Simulation summary

formula; symmetry; case; functional; remark; result; experiment
In0.1875Ga0.8125N/GaN interface on a (0001) GaN substrate; -; -; HSE06 + spin-orbit coupling; -; "ΔE_c (GaN relative to In0.1875Ga0.8125N) 0.532 eV; calculated bandgap of In0.1875Ga0.8125N 2.385 eV; calculated bandgap of GaN 3.223 eV"; -
BiLaSe3; P21/m, #11; -; r2SCAN+rVV10; -; "B/G ratio 2.41; longitudinal speed of sound 3.60 km/s; shear-wave speed c_s 1.86 km/s; average sound speed v_avg 2.09 km/s; Θ_D 202 K; glass limit of κ_lat 0.43 W m⁻¹ K⁻¹"; -
O6ScY3; Cmc21, #36; Mg_Sc, under the most favorable growth conditions for the defect; r2SCAN with HSE06 band edges; -; "formation energy at the VBM for charge state +1 0.73 eV; formation energy at the VBM for charge state 0 1.22 eV; formation energy at the VBM for charge state -1 2.21 eV"; -
Al5FeMn4(110) surface; P4/mmm, #123; film 7.9 angstroms in thickness; PBEsol+DMFT; -; "highest long-lived on-site d-electron moment in the paramagnetic (PM) phase 2.844 Bohr magnetons; instantaneous d-shell moment (maximum over sites) 3.140 Bohr magnetons"; -
Al2GaP3; P3m1, #156; -; r²SCAN; -; formation energy per atom -0.67 eV atom⁻¹; -
V4WRu; Cmmm; -; r²SCAN; -; "plasma frequency ω_p 5.61 eV; Fermi velocity v_F (rms) 6.02 ×10⁵ m/s; ρλ 9.84 ×10⁻¹⁶ Ω m²; minimum plasma energy ħω_p 5.05 eV; largest principal plasma frequency 6.04 eV; ρλ along the most favorable axis 8.64 ×10⁻¹⁶ Ω m²"; -
AcMo2NaO8; I-4, #82; -; r²SCAN; -; E(VB) − E(VB−1) 0.00 eV; -
TaFe2B2; I4/mmm; -; r²SCAN; -; "total DOS at the Fermi energy calculated with SOC 0.43 per eV per atom; cohesive energy with SOC 6.26 eV atom⁻¹"; -
Cl8Cu2OsRb; P-1, #2; -; r2SCAN+rVV10; -; calculated band gap E_g 0.00 eV; -
SrCaMg2Ni; P4/mmm; -; r²SCAN; -; average volume per atom 27.8 Å^3/atom; -
CrRhV; P4/nmm, #129; -; r²SCAN; -; ρλ along the worst axis 105 ×10⁻¹⁶ Ω m²; -
(H3O)Cr(H5O2)F5·2H2O; Pc, #7; -; r2SCAN+U+rVV10; -; "energy above the hull (EAH) 3 meV per atom; theoretical density 2.07 g/cc"; -
NbCoRu2; P4/mmm; -; r2SCAN + spin-orbit coupling; -; "Co orbital moment for magnetization along the b axis 0.070 Bohr magnetons; Co orbital moment for magnetization along the a axis 0.071 Bohr magnetons"; -
BaFeO5Sr2; Immm, #71; ferromagnetically ordered; GGA-PBEsol; doubtful: the k-mesh, or the interpolation on it, may be too coarse; largest atomic spin magnetic moment 2.327 Bohr magnetons; -
MoS8Ta2W; P3m1, #156; Mo_Ta⁰ (site 1 of 2), 48 atoms per supercell; v2-sregTM; -; average DOS within approximately ±0.4 eV of the Fermi level 0.305 states/eV per atom; -
S4TaW; Cmm2, #35; -; r2SCAN+rVV10; elastically unstable; "second-order elastic constant C11 233 GPa; second-order elastic constant C12 11.3 GPa; second-order elastic constant C13 60.2 GPa; second-order elastic constant C22 49.8 GPa; second-order elastic constant C23 3.0 GPa; second-order elastic constant C33 230 GPa"; -
Au2Sr3Zn9; Immm, #71; -; r²SCAN; -; "bandwidth of hyperbolic dispersion 0.00 eV; average interband dielectric loss factor ε″ over the 800–2500 nm band 49"; -
alpha-P4Ru; -; -; r²SCAN; -; average volume per atom 15.5 Å^3/atom; P4Ru (P-1): volume 15.44 Å³/atom (diffraction)
BaPdInGa; R3m; -; r²SCAN; metallic, and in good metals electrons carry most of the heat; "electronic thermal conductivity κ_e at 300 K estimated using the Wiedemann-Franz law 11 W m⁻¹ K⁻¹; B/G ratio 2.40; longitudinal speed of sound 3.48 km/s; shear-wave speed c_s 1.80 km/s; average sound speed v_avg 2.02 km/s; Θ_D 200 K; glass limit of κ_lat 0.44 W m⁻¹ K⁻¹"; -
CrRh5Pt2; I4/mmm; -; r²SCAN; -; formation energy per atom -0.12 eV atom⁻¹; -
AlLaO3; Cmcm, #63; Sm_La, 8e (0.33, 0, 0); r2SCAN with HSE06 band edges; -; luminescence band width at 300 K for capture of an electron by the defect with charge +1 0.72 eV; -
melt-quenched amorphous H48Si30C17N5 (density 2.214 g/cm³); -; -; r2SCAN+rVV10; a learned potential made the glass; "harmonic phonon specific heat at 500 K 1.36 J/(g K); harmonic phonon specific heat at 600 K 1.49 J/(g K)"; -
Zr2RuN3; P-3m1; -; GGA-PBEsol; -; incompressibility 295 GPa; -
CuIn4SnS8; R3m; -; r²SCAN; -; "mean on-site interatomic force constant (IFC) for Cu 38 N/m; mean on-site interatomic force constant (IFC) for In 118 N/m; mean on-site interatomic force constant (IFC) for Sn 124 N/m; mean on-site interatomic force constant (IFC) for S 109 N/m"; -
LiTe2V; P63/mmc, #194; -; LDA; without LO-TO splitting; top zone-centre optical mode 346 cm^-1; -
K2Pb(OH)6; R-3; Pb on K's site, in equilibrium with the phases into which the crystal would decompose; r2SCAN with HSE06 band edges; further charges may be stable; formation energy with the Fermi level at midgap -0.25 eV; -
baddeleyite (O2Zr); -; Sc_Zr-Si_Zr pair; HSE06; "some electrons of Sc_Zr–Si_Zr(-3) may be the host's own; some electrons of Si_Zr(-2) may be the host's own"; binding energy of the complex for n-type limit, E_F = E_c (> 0 is attractive) -0.12 eV; -
SeSi2; Cmcm, #63; for T = 300 K; r2SCAN+rVV10; -; "κ_L 20 W m⁻¹ K⁻¹; κ_L (isotopically pure) 22 W m⁻¹ K⁻¹; κ_lat (grain size 100 nm) 12 W m⁻¹ K⁻¹; thermal diffusivity due to phonons 13 mm²/s; C_V per unit volume 1.53 MJ/(m³ K); heat-capacity-weighted mean anharmonic linewidth relative to frequency (%) 0.63"; -
CuIr2Sc3; P4/mmm, #123; -; r²SCAN; -; "bandwidth of hyperbolic dispersion 0.00 eV; average interband dielectric loss factor ε″ over the 800–2500 nm band 36"; -
GaPaTc2; P4/mmm, #123; -; r²SCAN; -; "orbital-resolved DOS at E_F for Pa 6d (eV⁻¹ per Pa atom) 0.25; orbital-resolved DOS at E_F for Pa 5f (eV⁻¹ per Pa atom) 0.49; orbital-resolved DOS at E_F for Tc 4d (eV⁻¹ per Tc atom) 1.31; orbital-resolved DOS at E_F for Ga 4s (eV⁻¹ per Ga atom) 0.032; orbital-resolved DOS at E_F for Ga 4p (eV⁻¹ per Ga atom) 0.18"; -
AuTa6Zn; P4/mmm, #123; -; GGA-PBEsol; -; average DOS within approximately ±0.4 eV of the Fermi level 0.795 states/eV per atom; -
C22H14N2; P21/c; -; HSE06+D3(BJ); -; calculated band gap E_g 2.87 eV; -